First-principles data

Measurements on Ag (Fm-3m) find a linear thermal expansion coefficient of 19.7 10⁻⁶/K (fcc, 293 to 313 K), a Grüneisen parameter of 2.4 (300 K, nominal value), a heat capacity of 6.01 cal/(mol K) and a standard entropy of 42.55 J/(mol K) (native silver, 298 K). We ran GGA-PBEsol on Ag (Fm-3m) and found that its α_V/3 (300 K) is 16.84 ×10⁻⁶ K⁻¹, its heat-capacity-weighted average of the mode Grüneisen parameters at 300 K is 2.455, its C_p at 300 K is 25.35 J/(mol K) and its entropy (298.15 K) is 41.43 J/(mol K).
In experiments on PbF2 (Fm-3m), the linear thermal expansion coefficient is 28.5 10⁻⁶/K (300 K), the Grüneisen parameter is 2.08 (fluorite, thermal expansion data), the heat capacity is 73.8 J/(mol K) (cubic, 282 K) and the standard entropy is 114.4 J/(mol K) (β, 298.15 K). We ran GGA-PBE on PbF2 (Fm-3m) and found that its lowest optical phonon frequency at Γ (imaginary shown as negative) is 98.46 1/cm, its α_V/3 (300 K) is 32.79 ×10⁻⁶ K⁻¹, its heat-capacity-weighted average of the mode Grüneisen parameters at 300 K is 3.024, its C_p at 300 K is 77.58 J/(mol K) and its entropy (298.15 K) is 115.74 J/(mol K).
In experiments on CdO (Fm-3m) at ambient pressure, the linear thermal expansion coefficient is 14.33 10⁻⁶/K (305 to 1005 K). In experiments on CdO (fcc, Fm-3m) at ambient pressure, the standard entropy is 54.8 J/(mol K) (298 K). In experiments on CdO (rock-salt, Fm-3m) at ambient pressure, the heat capacity is 43.4 J/(mol K). When rock-salt CdO (at a pressure of 8 GPa) is calculated with GGA-PBEsol, the α_V/3 (300 K) is 8.972 ×10⁻⁶ K⁻¹, the heat-capacity-weighted average of the mode Grüneisen parameters at 300 K is 1.692, the C_p at 300 K is 44.32 J/(mol K) and the entropy (298.15 K) is 53.40 J/(mol K).
In experiments on TiAl3 (I4/mmm), the linear thermal expansion coefficient is 10.65 10⁻⁶/K (293 to 1143 K), the heat capacity is 90.48 J/(mol K) (powder, 298.15 K, adiabatic calorimetry) and the standard entropy is 94.6 J/(mol K) (γ, 298 K). When D022 TiAl3 is calculated with GGA-PBEsol, the α_V/3 (300 K) is 10.55 ×10⁻⁶ K⁻¹, the heat-capacity-weighted average of the mode Grüneisen parameters at 300 K is 1.494, the C_p at 300 K is 89.88 J/(mol K) and the entropy (298.15 K) is 89.52 J/(mol K).
When CsInSn2Te6 (P1) (element: Cs) is calculated with a learned potential, harmonic, on a structure that the potential relaxed and DFT didn't, the ω_upper/ω_lower of the lowest phonon gap (MLIP, 1 if none) is 1.49, the zero-point energy from a machine-learned potential is 18.2 meV per atom, the MLIP vibrational entropy S_vib at 298 K is 501 J/(mol K) and the centroid of the Cs partial VDOS from a machine-learned force field (MLFF) is 43 1/cm.
We ran PBEsol, harmonic, at constant volume on SmCuO3 (R-3c) and found that its constant-volume heat capacity at 298 K (PBEsol, harmonic approximation) is 102.0 J/(mol K).
When SrAl2Si2O8 (P2_1) (element: Sr) is calculated with a learned potential, harmonic, at constant volume, on a structure that the potential relaxed and DFT didn't, the constant-volume heat capacity C_V at 298 K (MLIP, harmonic approximation) is 207 J/(mol K).
We ran a learned potential, harmonic, on a structure that the potential relaxed and DFT didn't on Cs2AgGaF6 (Fm-3m) and found that its ω_upper/ω_lower of the lowest phonon gap (MLIP, 1 if none) is 1.07, its zero-point energy from a machine-learned potential is 39.1 meV per atom and its MLIP vibrational entropy S_vib at 298 K is 323 J/(mol K).